First-principles data

LiBGeS4 (I-4, no. 82)
functional: hybrid DFT (HSE06)
calculated smallest valence-to-conduction band gap at the same k-point: 4.161 eV
orientationally averaged effective hole mass (harmonic average): 0.611 mₑ

MgCd4S4Te (R3m, no. 160), +2.4% strain applied along the [0001] axis
functional: HISS
calculated smallest valence-to-conduction band gap at the same k-point: 1.029 eV
strain energy per atom: 3.384 meV atom⁻¹
uniaxial stress σ (positive in tension): 1.753 GPa

tetragonal YNbO4, +2% equibiaxial strain in (001)
functional: hybrid DFT (HSE06)
calculated smallest valence-to-conduction band gap at the same k-point: 5.513 eV
median optical excitation energy: 9.712 eV
measured: unstrained YNbO4 (C2/c): band gap = 4.1 eV (powder, absorption edge and luminescence excitation)

Ga7PAs6 (R3m, no. 160)
functional: HISS
calculated smallest valence-to-conduction band gap at the same k-point: 1.893 eV

HfSiO4 (Cmmm, no. 65), -1.2% equibiaxial strain in (010)
functional: mBJ
calculated smallest valence-to-conduction band gap at the same k-point: 3.661 eV

Al5InP2As4 (P3m1), -1% uniaxial strain along [1-100]
functional: evGW@r²SCAN
calculated smallest valence-to-conduction band gap at the same k-point: 2.182 eV

ZrTeSe4 (C2/m, no. 12)
functional: HSE06+D3
calculated smallest valence-to-conduction band gap at the same k-point: 1.044 eV
orientationally averaged effective hole mass (harmonic average): 0.214 mₑ

Li2InAsS4 (I-42m, no. 121)
functional: hybrid DFT (HSE06)
calculated smallest valence-to-conduction band gap at the same k-point: 1.723 eV